Calculated properties

r²SCAN+rVV10 predicts that rhombohedral Ba2PdGa (R3m) has a ΔHf of -0.5 eV/atom.

r2SCAN meta-GGA predicts that monoclinic AgZrSi2O7 (C2) has a ΔHf of -2.6 eV/atom.

DFT (PBEsol) gives orthorhombic ordered InTe0.5S0.5 (Pmn2_1) a ΔHf of -0.4 eV/atom.

r²SCAN+SOC predicts that orthorhombic PtZn3 (Pmmn) (remark: doubtful: it includes the strain energy of another functional's geometry) has a ΔHf of -0.4 eV/atom.

r2SCAN meta-GGA gives monoclinic KZn2Po2 (C2/m) a ΔHf of -0.5 eV/atom.

r2SCAN meta-GGA gives cubic Hf6PdSn (Pm-3) a ΔHf of -0.3 eV/atom.

r2SCAN meta-GGA predicts that rhombohedral GaHf4S8 (R-3m) has a ΔHf of -1.6 eV/atom.

r2SCAN meta-GGA gives Pd2Si (R-3m) a ΔHf of -0.6 eV/atom. Experimentally, Pd2Si (P-62m) has a formation enthalpy of -240 kJ/mol, or -0.828 eV/atom (298 K).

r²SCAN+rVV10 predicts that monoclinic Li3NdHo2Te6 (C2/m) has a ΔHf of -1.5 eV/atom.

SevenNet-l3i5 (machine-learned potential) gives MoCoSi (F-43m) a ΔHf of -0.3 eV/atom.

PET-MAD-S 1.6 (machine-learned potential) gives Cd2Zn2SSe3 (Amm2) a ΔHf of -0.8 eV/atom.

DFT (PBEsol) predicts that monoclinic In2C3N6 (C2/m) has a ΔHf of 0.1 eV/atom.

r2SCAN meta-GGA predicts that triclinic YAgW2O8 (P1) has a ΔHf of -2.4 eV/atom.

r2SCAN meta-GGA predicts that orthorhombic Ce3Mg2Pt3Ga (Amm2) has a ΔHf of -1.0 eV/atom.

r2SCAN meta-GGA predicts that hexagonal La6In2Sb (P-62m) has a ΔHf of -0.7 eV/atom.

r2SCAN meta-GGA gives Fe4PtMn4 (I4/mmm) a ΔHf of 0.0 eV/atom.

r²SCAN+rVV10 predicts that orthorhombic InI2 (Pnna) has a ΔHf of -0.6 eV/atom.

r2SCAN meta-GGA gives tetragonal Sc3Nb (I4/mmm) a ΔHf of 0.1 eV/atom.

HSE06 hybrid DFT predicts that tetragonal IrRh (I4_1/amd) (remark: doubtful: it includes the strain energy of another functional's geometry) has a ΔHf of 0.0 eV/atom.

HSE06 hybrid DFT predicts that tetragonal CaPt3Ga4 (P4/mmm) has a ΔHf of -0.8 eV/atom.

r2SCAN meta-GGA predicts that monoclinic Ba3Zn2Sn2Pb2 (Cm) has a ΔHf of -0.6 eV/atom.

optB88-vdW gives tetragonal ScHfCuZn (P4mm) a ΔHf of -0.3 eV/atom.

optB88-vdW gives orthorhombic RbCa2TaO5 (Immm) a ΔHf of -3.3 eV/atom.

r2SCAN meta-GGA predicts that w-BN (P6_3mc) has a ΔHf of -1.3 eV/atom. As measured, BN (P63mc) has a formation enthalpy of -263.2 kJ/mol (powder, 298.15 K, fluorine bomb calorimetry).